DFT-PBEsol gives tetragonal B3As2Sb (I-4m2) (at p = 10 GPa) (remark: without LO-TO splitting) a maximum zone-center phonon frequency (no LO-TO splitting) of 740 1/cm.

DFT-PBEsol gives monoclinic In4Se5S (Pm) (at the lattice parameters of Sc4Se5S) (remark: without LO-TO splitting) a maximum zone-center phonon frequency (no LO-TO splitting) of 311 1/cm.

DFT-r2SCAN gives monoclinic CaBiO3 (C2/c) (remark: has imaginary modes; without LO-TO splitting) a maximum zone-center phonon frequency (no LO-TO splitting) of 574 1/cm.

DFT-r2SCAN predicts that tetragonal Y2GeS (I-42d) (at the lattice parameters of In2GeS) (remark: without LO-TO splitting) has a maximum zone-center phonon frequency (no LO-TO splitting) of 323 1/cm.

EAM (force field) predicts that tetragonal Ti4Ag3 (I4/mmm) (remark: without LO-TO splitting) has a maximum zone-center phonon frequency (no LO-TO splitting) of 256 1/cm.

Experiment gives unstrained BaO (Fm-3m) a highest zone-centre phonon of 146 cm⁻¹ (infrared TO mode). vdW-DF2 gives NiAs-type barium oxide (+1% (10-10) biaxial strain) (remark: without LO-TO splitting) a maximum zone-center phonon frequency (no LO-TO splitting) of 400 1/cm.

r2SCAN+D3(BJ) predicts that orthorhombic Rb2MgI3Cl (Immm) (remark: without LO-TO splitting) has a maximum zone-center phonon frequency (no LO-TO splitting) of 275 1/cm.

DFT-PBEsol gives tetragonal MgCdTe2 (P-4m2) (at p = 1 GPa) (remark: without LO-TO splitting) a maximum zone-center phonon frequency (no LO-TO splitting) of 264 1/cm.

DFT-r2SCAN gives Bi4MgO8 (P-1) (remark: without LO-TO splitting) a maximum zone-center phonon frequency (no LO-TO splitting) of 557 1/cm.

r2SCAN+rVV10 predicts that Bi4SnS7 (P-3m1) (remark: without LO-TO splitting) has a maximum zone-center phonon frequency (no LO-TO splitting) of 266 1/cm.

r2SCAN+rVV10 gives trigonal SnSb4Se7 (P-3m1) (remark: without LO-TO splitting) a maximum zone-center phonon frequency (no LO-TO splitting) of 207 1/cm.

DFT-PBEsol predicts that CuInGeS4 (I-4) (+3% biaxial strain in the (100) plane, other dimensions held) (remark: without LO-TO splitting) has a maximum zone-center phonon frequency (no LO-TO splitting) of 359 1/cm.